{"compound": "Cr2O11Ta2", "space_group": "R-3m, #166", "system": "scheme: MBD-FI, parts: layers", "method": "HSE06+TS (on r²SCAN+U+rVV10's structures)", "exfoliation energy from HSE06 with the Tkatchenko–Scheffler correction [meV/Å²]": 28.0}
{"compound": "GaMnNd3S7", "space_group": "P6_3, #173", "method": "r²SCAN shifted to the HSE06 gap", "long-wavelength refractive index": 2.51, "electronic contribution to the dielectric constant": 6.30, "589 nm refractive index": 2.65, "birefringence Δn at long wavelengths": 0.025, "Δn(589 nm)": 0.048, "Abbe value": 12}
{"compound": "monolayer ZrS2 in contact with Co (10-10)", "method": "r²SCAN+rVV10 with HSE06 band edges", "remark": "this method failed a lab check: a barrier's change between two contacts, against spectra", "Schottky barrier Φn [eV]": 0.479, "Schottky barrier Φp [eV]": 1.51}
{"compound": "Cs3LaS6Y2", "space_group": "Cm, #8", "method": "PET-OMat-S (machine-learned potential)", "lowest zone-centre optic mode frequency (negative when imaginary) [cm⁻¹]": 53.00}
{"compound": "inverse spinel zinc orthostannate", "space_group": "Imma, #74", "system": "zinc-on-tin antisite defect (Zn_Sn)", "method": "r²SCAN with HSE06 band edges", "remark": "further charges may be stable", "transition level (+/-) above Ev [eV]": 0.10, "transition level (+/-) below Ec [eV]": 2.71, "double acceptor level (-/2-) above Ev [eV]": 1.61, "double acceptor level (-/2-) below Ec [eV]": 1.20}
{"compound": "marcasite-type RuSb2", "space_group": "Pnnm", "method": "r²SCAN + SOC", "remark": "The undoped crystal's own electrons and holes change the coefficient by 10 μV/K or more up to 10¹⁸ per cm³ at 300 K, up to 10²⁰ at 600 K and up to 10²⁰ at 900 K, and the second set's often at heavier doping and lower temperature too. Those values hang on the gap, and on giving electrons and holes the same relaxation time. HSE06 gives these bands a gap of 0.52 eV", "Seebeck coefficient at zero doping and T = 300 K [μV K⁻¹]": 88, "Seebeck coefficient at zero doping and T = 600 K [μV K⁻¹]": 82, "Seebeck coefficient at zero doping and T = 900 K [μV K⁻¹]": 70}
{"compound": "Zn5Te4Se", "space_group": "I-4", "method": "HSEsol", "computed Eg^dir [eV]": 2.19, "mass per unit volume [g/cm^3]": 5.69, "formation energy ΔEcp relative to the most competing phases [meV atom⁻¹]": 9}
{"compound": "AlC2Hf3", "space_group": "P-3m1, #164", "system": "neutral aluminum monovacancy (V_Al)", "method": "DFT-r2SCAN", "vacancy-induced change in total magnetic moment [μ_B]": 0.00}
{"compound": "BHf2Ir6", "space_group": "Fm-3m, #225", "method": "PBEsol with the coupling to phonons", "Sommerfeld coefficient [mJ/(mol K²)]": 9.03}
{"compound": "HgPbSe2Te2Zn2", "space_group": "Cm, #8", "method": "DFT (LDA)", "formation enthalpy [eV/atom]": -0.3}
{"compound": "IrLa2Rh3Sn4", "space_group": "P-4m2, #115", "method": "DFT-r2SCAN", "D(EF) with spin-orbit interaction [per eV per atom]": 0.63}
{"compound": "LaSSn", "space_group": "P4/nmm, #129", "method": "r²SCAN+rVV10", "⟨ε2^inter⟩ (800–2500 nm)": 5.6}
{"compound": "tetragonal MoNd2O6", "space_group": "I4_1/acd, #142", "system": "calculated at 600 K", "method": "DFT-r2SCAN", "median phonon MFP for thermal transport [nm]": 2.1, "median velocity of the phonons responsible for heat conduction [km s⁻¹]": 2.6, "median relaxation time of heat-carrying phonons [ps]": 1.3}
{"compound": "Mo3Te4", "space_group": "R-3, #148", "system": "+1.6% biaxial strain parallel to (11-20)", "method": "DFT-r2SCAN", "E_strain [meV atom⁻¹]": 1.959, "direction-averaged in-plane stress σip (positive for tension) [GPa]": 0.806}
{"compound": "CuGe4La2Ni3", "space_group": "P-4m2, #115", "method": "DFT-r2SCAN", "unscreened Drude ħω_p [eV]": 4.59, "lowest unscreened intraband plasma energy over electric-field directions [eV]": 3.68, "lowest plasmon frequency [eV]": 15.19, "absorptance averaged over the solar spectrum in the opaque limit [%]": 44, "visible light transmission (VLT) through a 10 nm film [%]": 36, "hyperbolic spectral bandwidth Δ(ħω) [eV]": 0.00}
{"compound": "Mn2Ni2Pt3", "space_group": "R3m, #160", "method": "MACE-MPA-0 (machine-learned potential)", "arithmetic mean of the Voigt and Reuss shear moduli [GPa]": 67.38, "modulus of elasticity (Hill average) [GPa]": 179.5, "stiffness matrix element C11 [GPa]": 264.6, "stiffness matrix element C12 [GPa]": 125.5, "stiffness matrix element C13 [GPa]": 124.0, "stiffness matrix element C33 [GPa]": 330.8}
{"compound": "Th3P4-type hafnium(IV) nitride", "system": "vanadium incorporated on the hafnium sublattice", "method": "r²SCAN with HSE06 band edges", "zero-phonon line (ZPL) for hole capture at q = -1 [eV]": 1.19, "lattice relaxation energy for hole capture by the -1 charge state [eV]": 0.47, "average phonon energy for hole capture in charge state -1 [meV]": 56, "ΔEb (classical, nonradiative hole capture, q = -1) [eV]": 0.28, "free-to-bound emission peak (radiative hole capture, initial q = -1) [eV]": 0.73, "free-to-bound emission linewidth at 300 K (hole capture in charge state -1) [eV]": 0.43}
{"compound": "Rb3S3Sb", "space_group": "P2_13, #198", "method": "r²SCAN+rVV10 and r²SCAN", "piezoelectric stress coefficient e33 maximized over crystal orientation [C m⁻²]": 0.04, "largest longitudinal piezoelectric charge coefficient [pC/N]": 2.6, "largest piezoelectric shear constant d [pC/N]": 4.6, "hydrostatic piezoelectric strain coefficient (magnitude) [pC/N]": 0.0, "maximum g33 over all directions [mV m/N]": 39.5, "(k_t²)_max [%]": 0.1}
{"compound": "Al4O15Sr6Y2", "space_group": "C2, #5", "system": "hole carriers", "method": "r²SCAN + SOC", "remark": "The holes are so heavy that they may hop rather than move in bands, which the calculation assumes", "thermopower at 900 K for a doping level of 1e+18 cm⁻³ [μV K⁻¹]": 848, "thermopower at 900 K for a doping level of 1e+19 cm⁻³ [μV K⁻¹]": 650, "thermopower at 900 K for a doping level of 1e+20 cm⁻³ [μV K⁻¹]": 452, "thermopower at 900 K for a doping level of 1e+21 cm⁻³ [μV K⁻¹]": 256}
{"compound": "CuCm4O7", "space_group": "C2/m, #12", "method": "DFT-r2SCAN", "CBM effective mass [m_0]": 2.30}
{"compound": "ScGa2Al2N5", "space_group": "R3m", "system": "+1% biaxial strain in the (0001) plane, other dimensions held", "method": "PET-OMat-S (machine-learned potential)", "lowest zone-centre optic mode frequency (negative when imaginary) [cm⁻¹]": 76.09}
{"compound": "HfB4O8", "space_group": "C2/c", "method": "DFT-HSE06", "computed Eg^dir [eV]": 5.87, "mass per unit volume [g/cm^3]": 5.54, "formation energy ΔEcp relative to the most competing phases [meV atom⁻¹]": 52}
{"compound": "AgCrNi6", "space_group": "P4/mmm, #123", "method": "DFT-r2SCAN", "n(Cr 3d) per atom summed over filled states": 5.1, "chromium 3d band centre (filled states only, Fermi level at zero) [eV]": -2.52, "n(Ni 3d) per atom summed over filled states": 8.8, "nickel 3d band centre (filled states only, Fermi level at zero) [eV]": -1.96, "n(Ag 4d) per atom summed over filled states": 9.8, "silver 4d band centre (filled states only, Fermi level at zero) [eV]": -5.40}
{"compound": "ordered Sr2Zr0.5Ti0.5GeO6", "space_group": "P3_221, #154", "method": "DFT-r2SCAN", "mass per unit volume [g/cm^3]": 5.72, "formation energy ΔEcp relative to the most competing phases [meV atom⁻¹]": 39, "cohesive energy [eV/atom]": 5.95}
{"compound": "NbW", "space_group": "Cmmm, #65", "system": "(010) facet, 6.8 Å slab", "method": "DFT-HSE06", "remark": "doubtful: it includes the strain energy of another functional's geometry", "surface formation energy [J/m²]": 3.1}
{"compound": "CuSO4·5H2O", "space_group": "P-1, #2", "method": "r²SCAN+U+rVV10", "nearest-neighbour bond length d(H–O) [Å]": 0.97, "nearest-neighbour bond length d(S–O) [Å]": 1.48, "nearest-neighbour bond length d(Cu–O) [Å]": 1.92}
{"compound": "AuIn3Sc4", "space_group": "P4/mmm, #123", "method": "DFT-r2SCAN", "n(In 5p) per atom summed over filled states": 2.5, "indium 5p band centre (filled states only, Fermi level at zero) [eV]": -2.55}
{"compound": "In2O6SnZn", "space_group": "R3, #146", "method": "DFT-r2SCAN", "n(Zn 3d) per atom summed over filled states": 10, "centroid of the occupied Zn 3d PDOS (E_VBM = 0) [eV]": -3.93, "n(In 5s) per atom summed over filled states": 0.6, "centroid of the occupied In 5s PDOS (E_VBM = 0) [eV]": -4.68, "n(In 5p) per atom summed over filled states": 0.7, "centroid of the occupied In 5p PDOS (E_VBM = 0) [eV]": -2.96}
{"compound": "1T-tantalum disulfide", "experiment": "TaS2 (Fmm2): volume 35.06 Å³/atom (diffraction)", "method": "optB86b-vdW", "cell volume per atom [A^3/atom]": 19}
{"compound": "Bi2Li8Te", "space_group": "Immm, #71", "method": "DFT-HSE06", "computed Eg^dir [eV]": 1.12}
{"compound": "hexagonal GaN (10-10)/tetragonal ZrO2 (101) interface, lattice match 2", "method": "r²SCAN+rVV10", "work of separation per unit area [J/m²]": 1.43, "shortest distance across the interface [Å]": 1.86, "interface dipole Δ [eV]": 0.359}
{"compound": "C7H5ClN4O", "space_group": "P2_1/c, #14", "method": "r²SCAN+rVV10", "electric field gradient Vzz at O [×10²¹ V/m²]": 23.8, "ηQ(O)": 0.50, "abs(CQ) for O [MHz]": 14.7, "frequency of the uppermost O NQR line [MHz]": 4.23, "electric field gradient Vzz at Cl [×10²¹ V/m²]": 40.0, "ηQ(Cl)": 0.09}